Calculated properties

| formula | space group | case | measured | theory | remark | result |
|---|---|---|---|---|---|---|
| Sr₂Nb₅O₉ | P4/mmm, #123 | - | - | GGA-PBEsol | - | bulk modulus 198 GPa |
| copper(III) oxide (Cu₂O₃) | R-3c, #167 | - | - | r2SCAN+rVV10 | - | net magnetic moment 0.00 μB per atom |
| CuIn₂S₂Se₂ | C2, #5 | neutral selenium on the copper site (Se_Cu), supercell size: 35 atoms | - | r²SCAN | - | density of states within about 0.4 eV of the Fermi level 0.504 states/eV per atom |
| Y₃Pd₅ | Cmcm, #63 | - | - | r²SCAN | metallic, and in good metals electrons carry most of the heat | electronic thermal conductivity by Wiedemann Franz at 300 K 34 W/(m K); bulk over shear modulus 4.15; longitudinal sound speed 4.10 km/s; transverse sound speed 1.75 km/s; mean sound speed 1.98 km/s; Debye temperature 218 K; minimum lattice thermal conductivity 0.58 W/(m K) |
| LaPdBr | P-3m1, #164 | - | - | r2SCAN+rVV10 | - | electron density of states mass 11 m_e; effective density of conduction states at 300 K 8.9e+20 per cm³; distance to the next conduction band 0.05 eV; hole mass 2.0 m_e; hole density of states mass 8.4 m_e; effective density of valence states at 300 K 6.1e+20 per cm³ |
| W₃Ta | Ama2, #40 | - | - | r²SCAN | - | formation energy 0.05 eV per atom |
| Cs₃Nb₂Cl₉ | P6₃/mmc, #194 | - | - | r2SCAN+rVV10 | - | formation energy -2.01 eV per atom |
| InSn₂ | I4/mmm, #139 | - | - | r²SCAN | elastically unstable | elastic constant (C11) 54.7 GPa; elastic constant (C12) 38.7 GPa; elastic constant (C13) 46.8 GPa; elastic constant (C33) 44.2 GPa; elastic constant (C44) 13.4 GPa; elastic constant (C66) -1.4 GPa |
| CoRuSe₂ | P-4m2, #115 | - | - | r2SCAN+rVV10 | - | volume 19.0 Å³ per atom |
| Ta₄Nb₃ | P6/mmm, #191 | (0001) in-plane biaxial strain of -3.6% | - | SCAN | - | density of states within about 0.2 eV of the Fermi level 0.779 states/eV per atom |
| HgZnSe₂ | R3m, #160 | - | - | r2SCAN+rVV10 shifted to the HSE06 gap | - | refractive index at 589 nm (across c) 2.87; refractive index at 589 nm (along c) 3.09 |
| Rb₃GaO₃ | C2/m, #12 | (001) surface plane | - | r²SCAN | - | surface energy 0.46 J/m² |
| InB₃AsPSb₂ | I2₁2₁2₁, #24 | - | - | HSE | - | calculated smallest direct gap 0.595 eV |
| Sc5Cu2Bi | I4/mcm | - | - | r²SCAN | - | states at the Fermi level 1.04 per eV per atom |
| Sc3Au4Zn | P4/mmm | - | - | r²SCAN | - | formation energy -0.73 eV per atom |
| AuGa | P2₁/m, #11 | - | AuGa (Pnma): volume = 17.14 Å³/atom (diffraction) | HSE | - | volume 17.6 Å³ per atom |
| GaAl3As2PSb | Pm | - | - | HSE | - | density 3.950 g/cm³; mean distance to the nearest neighbour 2.450 Å; lattice constant a 7.045 Å; lattice constant b 4.068 Å; lattice constant c 7.051 Å; β of the conventional cell 109.4 ° |
| Cs₂CaMgSb₂ | P-4m2, #115 | - | - | HSE | - | calculated least direct gap 1.90 eV; calculated band gap with spin-orbit coupling 1.61 eV; calculated least direct gap with spin-orbit coupling 1.72 eV |
| ZrSe3 | P21/m | on the r2SCAN+rVV10 structure | band gap = 1.1 eV (single crystal, 295 K, optical absorption) | G0W0 from r2SCAN | - | calculated band gap 1.35 eV |
| TaMoO₄ | P-42₁m, #113 | - | - | r2SCAN+U | - | net magnetic moment 0.00 μB per atom |
| VAuAl | P6₃/mmc, #194 | - | - | GGA-PBEsol | not the ground state | elastic constant C13 81.80 GPa; elastic constant C33 241.3 GPa; elastic constant C44 49.52 GPa; largest spin moment on one atom 1.207 μB; Poisson's ratio (Hill average) 0.307; longitudinal speed of sound in a polycrystal 4.783 km/s |
| AgBi₃O₂(PO₄)₂ | P1, #1 | vacancy on the silver sublattice (V_Ag), equilibrated with the crystal's decomposition phases | - | r2SCAN with HSE06 band edges | further charges may be stable | formation energy with Fermi level at valence band top (charge 0) 0.76 eV; formation energy with Fermi level at valence band top (charge -1) 1.93 eV |
| RbSm(CO₃)₂ | C2/c, #15 | - | - | r²SCAN | - | elastic constant (C44) 14.2 GPa; elastic constant (C55) 23.2 GPa; elastic constant (C66) 69.3 GPa; elastic constant (C15) 5.6 GPa; elastic constant (C25) -4.1 GPa; elastic constant (C35) 7.6 GPa |
| AgTeO₄ | Cccm, #66 | - | - | r²SCAN | - | gap slope with pressure 9.8 meV/GPa; calculated gap slope with log volume -0.72 eV; calculated least direct gap slope with log volume -0.94 eV; log moment slope with log volume -0.09; hydrostatic bulk modulus 73.7 GPa |